DFT results

orthorhombic antiperovskite Ba3GeO (+1.2% [001]/[100] shear strain) was studied in DFT (r2SCAN), where its nearest-neighbor distance averaged over all atoms equals 2.855 angstrom, its shortest O nearest-neighbour distance equals 2.729 angstrom and its first-shell O bond distance (max.) equals 2.759 angstrom.
Within DFT (r2SCAN), orthorhombic BaSnO3 (Cmcm, #63) is found to have a calculated bandgap of 2.6 eV. Measurements on BaSnO3 (cubic perovskite, Pm-3m) find a band gap of 2.99 eV (single crystal, 300 K, optical absorption).
tetragonal Fe4CoSiB2 (I4/mcm, #140) (elements: metals) was studied in DFT (r2SCAN), where its formation energy of the most stable exchange antisite pair equals -0.35 eV.
Within DFT (r2SCAN), hexagonal DyAgPb (P6_3mc, #186) is found to have a ΔH_f of -0.5 eV/atom.
the orthorhombic BaMgInAl2 (011) surface (Imm2, #44) (Ba termination above Al) was studied in DFT (r2SCAN), where its E_vac − E_F equals 1.9 eV.
Sc vacancy in Sc3GaTe6 (Cmc21) (site 8b at 0.18 0.4 0.11, in the growth that favours it most) was studied in r2SCAN+rVV10 with HSE06 band edges, where its E_form at the VBM (q = +1) equals 0.72 eV, its E_form at the VBM (q = 0) equals 1.14 eV, its E_form at the VBM (q = -1) equals 1.22 eV, its E_form at the VBM (q = -2) equals 1.83 eV and its E_form at the VBM (q = -3) equals 2.16 eV.
monoclinic Ca2LaRhO6 (P2_1/c, #14) was studied in DFT (r2SCAN), where its absolute value of the nuclear quadrupole coupling constant of lanthanum equals 74.1 MHz, its highest zero-field quadrupole resonance frequency of the La nuclei equals 15.3 MHz, its V_zz(Rh) equals 14.6 ×10²¹ V/m² and its quadrupole asymmetry parameter for rhodium equals 0.13.
The point defect Va_{Cd} in wurtzite CdTe (growth conditions most conducive to defect formation) was studied in r2SCAN+rVV10 with HSE06 band edges (remark: further charges may be stable), where its E_form at the VBM (q = +2) equals 1.76 eV, its E_form at the VBM (q = 0) equals 1.88 eV, its E_form at the VBM (q = -1) equals 2.04 eV and its E_form at the VBM (q = -2) equals 2.72 eV.
cubic Tb2PtZn (Fm-3m, #225) was studied in DFT (r2SCAN) (remark: 4f moments left out), where its magnetic moment per atom equals 0.0 μ_B/atom.
Within r2SCAN+rVV10, rhombohedral Rb2U3SnS8 (R3m, #160) is found to have a local magnetic moment on U of 1.89 μ_B.
Within r2SCAN+rVV10, amorphous Zr17.2Ti13.8Ba3.4O65.5 (remark: a learned potential made the glass) is found to have a dens. of 4.85 g/cc.
Within r2SCAN+rVV10, a chromium(110)/zinc metatitanate (10−14) stack is found to have an equilibrium interfacial distance d_0 of 1.31 angstrom.
Within PET-MAD-S 1.6 (machine-learned potential), tetragonal Cs3H2F (I4/mmm, #139) is found to have a lowest zone-center optical phonon frequency (negative if imaginary) of 28.49 cm⁻¹.
Within DFT (r2SCAN), trigonal LaScCu2Ga2 (P-3m1, #164) is found to have a ΔH_f of -0.6 eV/atom.
Within r2SCAN+U, monoclinic YVF7 (P2_1/c, #14) is found to have a ΔH_f of -3.7 eV/atom.
Within DFT (r2SCAN), tetragonal Hf3Ni12Ga (P4/mmm, #123) is found to have an orbital-resolved DOS at E_F for Hf 5d (eV⁻¹ per Hf atom) of 0.11, an orbital-resolved DOS at E_F for Ni 3d (eV⁻¹ per Ni atom) of 0.37, an orbital-resolved DOS at E_F for Ga 4s (eV⁻¹ per Ga atom) of 0.028 and an orbital-resolved DOS at E_F for Ga 4p (eV⁻¹ per Ga atom) of 0.13.
The neutral point defect Va_{Si} in tetragonal CaFe2Si2 (I4/mmm, #139) (25-atom supercell) was studied in PBEsol+DMFT, where its largest screened d-shell local moment in the paramagnetic phase equals 1.854 μ_B and its largest instantaneous d-electron local moment equals 2.330 μ_B.
trigonal LaBiCu2O4 (P-3m1, #164) (with the lattice vectors of LaYCu2O4) was studied in SevenNet-l3i5 (machine-learned potential), where its compression modulus equals 129 GPa.
cubic Fr2KRuF6 (Fm-3m, #225) was studied in hybrid DFT (HSE06), where its maximum absolute local magnetic moment on Ru (atomic-sphere integration) equals 0.66 μ_B.
KNaNdTaO5 (P4/nmm) was studied in DFT (r2SCAN), where its K root mean square displacement (1D RMSD) at 298 K equals 0.159 angstrom, its Na root mean square displacement (1D RMSD) at 298 K equals 0.093 angstrom, its Nd root mean square displacement (1D RMSD) at 298 K equals 0.074 angstrom, its Ta root mean square displacement (1D RMSD) at 298 K equals 0.068 angstrom and its O root mean square displacement (1D RMSD) at 298 K equals 0.098 angstrom.
amorphous Ti23.7Mg14.5O61.8 was studied in r2SCAN+rVV10 (remark: a learned potential made the glass), where its harmonic heat capacity at 100 K equals 0.250 kJ/(kg K), its harmonic heat capacity at 150 K equals 0.419 kJ/(kg K), its harmonic heat capacity at 200 K equals 0.555 kJ/(kg K), its harmonic heat capacity at 250 K equals 0.658 kJ/(kg K), its harmonic heat capacity at 300 K equals 0.733 kJ/(kg K) and its harmonic heat capacity at 400 K equals 0.830 kJ/(kg K).
Within DFT (r2SCAN), Ca2ZnAs2 (Ibam) is found to have a V_zz(Ca) of -1.04 ×10²¹ V/m², a quadrupole asymmetry parameter for calcium of 0.02, an absolute value of the nuclear quadrupole coupling constant of calcium of 1.03 MHz, a highest zero-field quadrupole resonance frequency of the Ca nuclei of 0.221 MHz, a V_zz(Zn) of 1.01 ×10²¹ V/m² and a quadrupole asymmetry parameter for zinc of 0.55.
Within DFT (r2SCAN), orthorhombic CaCuZn3 (Cmcm, #63) is found to have a nearest-neighbour Cu–Zn distance of 2.42 angstrom and a nearest-neighbour Ca–Cu distance of 3.13 angstrom.
Within hybrid DFT (HSE06), Cs2HgSiTe4 (I-42m) is found to have a calculated smallest direct band-gap energy E_g,dir of 1.97 eV, a calculated SOC-corrected band gap of 1.37 eV and a calculated min. direct gap (incl. SOC) of 1.90 eV.